Calculated properties

RbSrAs [P4/nmm, no. 129] was studied in DFT-HSE06, where its calculated least direct gap equals 1.68 eV and its calculated band gap with spin-orbit coupling equals 1.53 eV.
Within DFT-HSE06, LaY7O12 [I212121] is found to have a calculated least direct gap of 5.45 eV and a calculated band gap with spin-orbit coupling of 5.30 eV.
Within DFT-HSE06, orthorhombic lanthanum gallate is found to have a calculated least direct gap of 5.56 eV, a calculated band gap with spin-orbit coupling of 5.45 eV, a density of 7.23 g/cm³ and an energy above competing phases of 14 meV/atom. In experiments on it, the band gap is 4.4 eV (orthorhombic perovskite), the band gap is 4.4 eV and the density is 7.208 g/cm³ (perovskite, from unit-cell volume).
Within DFT-HSE06, BaThN2 [P63/mmc, no. 194] is found to have a calculated least direct gap of 1.48 eV.
Within DFT-HSE06, KY(NH2)4 [C2/c, no. 15] is found to have a calculated least direct gap of 4.30 eV and a calculated band gap with spin-orbit coupling of 4.25 eV.
Ra3Fe2O8 [R-3m, no. 166] was studied in r²SCAN+U, where its calculated least direct gap equals 0.54 eV and its calculated band gap with spin-orbit coupling equals 0.32 eV.
Within DFT-HSE06, TeSe2 [C2, no. 5] is found to have a calculated least direct gap of 1.25 eV, a calculated band gap with spin-orbit coupling of 1.08 eV and a calculated least direct gap with spin-orbit coupling of 1.10 eV.
Within DFT-HSE06, Cs2PtF5 [P4/mmm, no. 123] is found to have a calculated least direct gap of 2.63 eV.
Within r²SCAN+rVV10, Cs2CuNbTe4 [Fddd, no. 70] is found to have a calculated least direct gap of 1.31 eV and a calculated band gap with spin-orbit coupling of 0.92 eV.
LiZr2N3 [Cmcm, no. 63] was studied in DFT-HSE06, where its calculated least direct gap equals 1.35 eV, its density equals 4.67 g/cm³ and its energy above competing phases equals 110 meV/atom.
Within DFT-HSE06, Gd4GeO8 [Pnma, no. 62] is found to have a calculated least direct gap of 4.94 eV.
Within r²SCAN+D4, BaSn2S5 [Pccn, no. 56] is found to have a calculated least direct gap of 2.08 eV.
Within r²SCAN+U+rVV10, RbNaCoBr4 [P21/m] is found to have a calculated least direct gap of 3.27 eV.
SrCaFeNbO6 [F-43m] was studied in DFT-HSE06, where its calculated least direct gap equals 3.58 eV.
Within DFT-r2SCAN, gadolinium oxyselenide [P63/mmc, no. 194] is found to have a calculated least direct gap of 2.34 eV. Experiment gives Gd2O2Se (P-3m1) a band gap of 3.6 eV (powder).
Within r²SCAN+U, NaNi2NpO6 [R3] is found to have a calculated least direct gap of 0.92 eV and a calculated band gap with spin-orbit coupling of 0.70 eV.
Within DFT-HSE06, CdScO(AsO4) [C2/c, no. 15] is found to have a calculated least direct gap of 3.80 eV and a calculated band gap with spin-orbit coupling of 3.80 eV.
Within DFT-HSE06, Rb2TeSe2 [Imm2] is found to have a calculated least direct gap of 1.22 eV, a calculated band gap with spin-orbit coupling of 1.15 eV and a calculated least direct gap with spin-orbit coupling of 1.20 eV.
Ca2CrN2 [C2/m, no. 12] was studied in DFT-HSE06, where its calculated least direct gap equals 0.82 eV.
Within DFT-HSE06, Cd13Br24 [P-3, no. 147] is found to have a calculated least direct gap of 1.27 eV.
Within DFT-HSE06, C20H18FeO [P21, no. 4] is found to have a calculated least direct gap of 4.04 eV and a calculated band gap with spin-orbit coupling of 4.01 eV.
Within DFT-HSE06, Mn(OH)Br [P63mc] is found to have a calculated least direct gap of 3.65 eV.
K2Np3SnS8 [R3m, no. 160] was studied in r²SCAN+rVV10, where its calculated least direct gap equals 1.04 eV and its calculated band gap with spin-orbit coupling equals 0.92 eV.
ordered Ge0.5Si0.5O2 [P-421m, no. 113] was studied in DFT-HSE06, where its calculated least direct gap equals 5.21 eV.
Within DFT-HSE06, V6O7F5 [Pm, no. 6] is found to have a calculated least direct gap of 0.77 eV.
Within DFT-HSE06, Sr2AgAuO4 [C2/m, no. 12] is found to have a calculated least direct gap of 3.05 eV, a calculated band gap with spin-orbit coupling of 2.82 eV, a density of 7.21 g/cm³ and an energy above competing phases of 11 meV/atom.
calcite-type gallium borate (using the r²SCAN-relaxed structure) was studied in evGW0, where its calculated least direct gap equals 7.58 eV.
barium nitride hydride [R-3m, no. 166] was studied in DFT-HSE06, where its calculated least direct gap equals 2.24 eV.
Within DFT-HSE06, La2MgFeO6 [C2/m, no. 12] is found to have a calculated least direct gap of 2.33 eV.
ZrSnO4 [Cmmm] was studied in DFT-HSE06, where its calculated least direct gap equals 3.90 eV, its calculated band gap with spin-orbit coupling equals 3.90 eV and its calculated least direct gap with spin-orbit coupling equals 3.90 eV.
Within DFT-HSE06, LiPbUS4 [Imma, no. 74] is found to have a calculated least direct gap of 1.66 eV.
Within DFT-HSE06, 3C-silicon carbide [F-43m, no. 216] is found to have a calculated least direct gap of 5.72 eV. As measured, it has a smallest direct gap of 6.0 eV (cubic, 300 K).